Computed values

GaAl3N4 [P-43m, #215], Mg_Ga center
functional: r²SCAN with HSE06 band edges
remark: further charges may be stable
unpaired electrons (charge 0): 1
unpaired electrons (charge -1): 0.00

Sr3ReH7 [P63/mmc, #194]
functional: r²SCAN
electron density of states mass: 2.2 m_e
effective density of conduction states at 300 K: 8.1e+19 per cm³
distance to the next conduction band: 0.34 eV
hole mass: 3.6 m_e
hole density of states mass: 6.0 m_e
effective density of valence states at 300 K: 3.7e+20 per cm³

Rb2PuS3 [C2/m, #12]
functional: r²SCAN+rVV10
theoretical least direct gap: 0.70 eV

VF3 [I41/a]
functional: r²SCAN+U
magnetic moment: 0.5 μB per atom

Rb2WO4 [C2/m, #12], Ta_W center
functional: r²SCAN with HSE06 band edges
remark: further charges may be stable
emission width at 300 K (electron capture at charge 0): 0.58 eV

YSb2O4Cl [P4/mmm, #123]
functional: SevenNet-l3i5 (machine-learned potential)
lowest optical phonon at the zone centre (negative if imaginary): 61.76 cm⁻¹

Zr2CuSb3 [P-4m2, #115]
functional: r²SCAN
resistivity at 300 K (a): 29 μΩ cm
resistivity at 300 K (c): 140 μΩ cm

ZrTa3Pt2Ge4 [P1, #1]
functional: GGA-PBEsol
volume: 17 Å³ per atom

ZrFe [Cmcm, #63]
functional: r²SCAN
volume: 18 Å³ per atom

TlGaBr3 [P21/c, #14]
functional: r²SCAN+rVV10
formation energy: -0.9 eV per atom

HfTaC2 [R-3m], V substituting for Ta, 1 in 7
functional: r²SCAN
lattice constant a: 3.196 Å
lattice constant c: 15.73 Å
mean distance from the doped site to its 6 nearest neighbours: 2.216 Å
change in volume per atom: -1.060 %

PbSi4O9 [C2, #5]
functional: GGA-PBEsol
lowest optical phonon at the zone centre (negative if imaginary): 56.26 cm⁻¹
mean electronic relative permittivity: 3.545
long-wavelength refractive index (mean over directions): 1.883

CsRbAu2F8 [Imm2, #44]
functional: r²SCAN
volume: 18 Å³ per atom

Zn4SeS3 [Pmn21]
functional: HSEsol
static dielectric constant: 8

ZnSe, Zn-vacancy-assisted migration of Zn-site Ti, charge state 0
functional: HSE
migration barrier (in all three dimensions): 1.22 eV
top of the highest hop in which the guest moves: 1.06 eV

TlFeBr4 [Pnna]
functional: r²SCAN+U+rVV10 and HSE06
static dielectric constant: 8

Y4Sb2AsS [P2/m]
functional: r²SCAN+rVV10
shear modulus: 49.8 GPa
Young's modulus: 123 GPa
Poisson ratio: 0.23
density: 5.63 g/cm³
hydrostatic bulk modulus: 76.5 GPa
universal anisotropy index: 0.78

Na2SeS [P63mc, #186], +1.6% biaxial strain parallel to (10-10)
functional: LMBJ
electron effective mass: 0.61 electron masses

RbCoVSe3 [P21/m]
functional: r²SCAN
distance to the next valence band of its spin: 0.16 eV

YCu2Sb2 [Cmcm, #63]
functional: r²SCAN
interband ε2 (3 eV): 17
interband ε2 (5 eV): 7.8

Mn2GeO4 [Imma, #74]
functional: r²SCAN+U
magnetic moment: 0.0 μB per atom

NbRuZn2 [P4/mmm]
functional: HSE
lowest optical phonon at the zone centre (negative if imaginary): 104.7 cm⁻¹

Rb2LiAuH6 [I4/mmm]
functional: GGA-PBEsol
elastic constant C13: 10.17 GPa
elastic constant C33: 25.10 GPa
elastic constant C44: 13.48 GPa
Poisson's ratio (Hill average): 0.201
longitudinal speed of sound in a polycrystal: 2.768 km/s
transverse speed of sound in a polycrystal: 1.693 km/s

CuRhS2 [R-3m]
functional: r²SCAN with spin–orbit coupling
remark: The undoped crystal's own electrons and holes change the coefficient by 10 μV/K or more up to 10¹⁸ per cm³ at 600 K and up to 10¹⁹ at 900 K, and the second set's often at heavier doping and lower temperature too. Those values, of which some even have their sign reversed, hang on the gap, and on giving electrons and holes the same relaxation time. r2SCAN usually makes a gap too narrow. HSE06 gives these bands a gap of 1.65 eV
undoped Seebeck coefficient (a, 600 K): -533 μV/K
undoped Seebeck coefficient (a, 900 K): -370 μV/K
undoped Seebeck coefficient (c, 600 K): -347 μV/K
undoped Seebeck coefficient (c, 900 K): -232 μV/K

Fe7Al4Ge6 [Im-3m, #229]
functional: r²SCAN
states at the Fermi level: 0.33 per eV per atom

β-Li3TaO4 [C2/c, #15], H_i center
functional: HSE
transition level above valence band (+1/-1): 4.71 eV
transition level below conduction band (+1/-1): 1.51 eV

La2YMnS5 [Cmc21]
functional: r²SCAN
volume: 23 Å³ per atom

Ruddlesden–Popper Sr2FeO3F, Fe/Sr site exchange, charge: 0
functional: r²SCAN+U
energy to exchange two nearby atoms: 4.29 eV

In3CrO6 [R-3, #148], temperature: 300 K
functional: r²SCAN+U
lattice thermal conductivity: 14 W/(m K)
isotopically pure lattice thermal conductivity: 14 W/(m K)
lattice thermal conductivity in 100 nm grains: 6.1 W/(m K)
lattice thermal diffusivity: 5.3 mm²/s
isochoric heat capacity: 2.63 MJ/(m³ K)
heat capacity weighted anharmonic linewidth percent of frequency: 1.4

Sc4GeS3 [Cmmm, #65]
functional: r²SCAN
bulk modulus: 96 GPa

Ca4SiBr4 [C2/m, #12]
functional: r²SCAN+rVV10 shifted to the HSE06 gap
theoretical onset above band gap: 0.11 eV
onset of direct absorption at 10 per μm: 2.16 eV
direct absorption at 589 nm: 7.9 per μm
efficiency of an ideal solar cell 0.5 μm thick by direct absorption: 26.5 %

spinel CuRh2S4 [Fd-3m]
functional: r²SCAN
volume: 17 Å³ per atom
measured: volume = 16.76 Å³/atom (diffraction)